Laboratory data

Cs2SnCl6 (cubic vacancy-ordered perovskite, Fm-3m, Z = 4, powder XRD) by measurement -> volume of the unit cell 1120 Å³
Ca2ZnSi2O7 (hardystonite, P-421m, Z = 2, X-ray diffraction) by measurement -> volume of the unit cell 308 Å³
MgSc2Se4 (spinel, Fd-3m, 56 atoms per cell) by measurement -> volume of the unit cell 1370 Å³
Sr2Pd3P3 (Immm, Z = 4, diffraction) by measurement -> volume of the unit cell 605 Å³
TiS (NiAs type, P63/mmc, 4 atoms per cell) by measurement -> volume of the unit cell 60 Å³
ZnSiAs2 (tetragonal, I-42d, 16 atoms per cell) by measurement -> volume of the unit cell 341 Å³
VPt3 (I4/mmm, Z = 2, diffraction) by measurement -> volume of the unit cell 115 Å³
CuH10C4N2O4 (C2/m, 84 atoms per cell, 293 K, diffraction) by measurement -> volume of the unit cell 728 Å³
MoS2 (2H, P63/mmc, 6 atoms per cell) by measurement -> volume of the unit cell 106 Å³
BeS (zinc blende, F-43m, 8 atoms per cell) by measurement -> volume of the unit cell 115 Å³
TbTe (Fm-3m, 8 atoms per cell, diffraction) by measurement -> volume of the unit cell 228 Å³
Cs2NiH2C4N4O (P61, 84 atoms per cell, 100 K, diffraction) by measurement -> volume of the unit cell 1500 Å³
HgF2 (fluorite, Fm-3m, Z = 4, 298 K) by measurement -> volume of the unit cell 170 Å³
DyPo (Fm-3m, 8 atoms per cell, diffraction) by measurement -> volume of the unit cell 240 Å³
Cs6C60 (bcc, Im-3, Z = 2, powder, X-ray Rietveld refinement) by measurement -> volume of the unit cell 1640 Å³
RbCeS2 (alpha-NaFeO2 type delafossite, R-3m, hexagonal axes, Z = 3, 300 K, synchrotron x-ray and neutron powder co-refinement) by measurement -> volume of the unit cell 359 Å³
HgAgF4 (KBrF4 type, I4/mcm, Z = 4) by measurement -> volume of the unit cell 333 Å³
Sm3Os4Ge13 (Pr3Rh4Sn13 type, Pm-3n, 40 atoms per cell) by measurement -> volume of the unit cell 740 Å³
CsPd2Cl5 (Pnma, 32 atoms per cell, diffraction) by measurement -> volume of the unit cell 873 Å³
PbC8N6 (P31m, 45 atoms per cell, diffraction) by measurement -> volume of the unit cell 709 Å³
ZnTeC3H10N2 (Pbcm, 68 atoms per cell, X-ray diffraction) by measurement -> volume of the unit cell 723 Å³
Tl2Ba2Ca2Cu3O10 (I4/mmm, Z = 2) by measurement -> volume of the unit cell 528 Å³
C3H8O4N10 (P-1, 50 atoms per cell, 163 K, diffraction) by measurement -> volume of the unit cell 498 Å³
Fe (bcc, Im-3m, 2 atoms per cell, ferrite phase in carbon steel) by measurement -> volume of the unit cell 24 Å³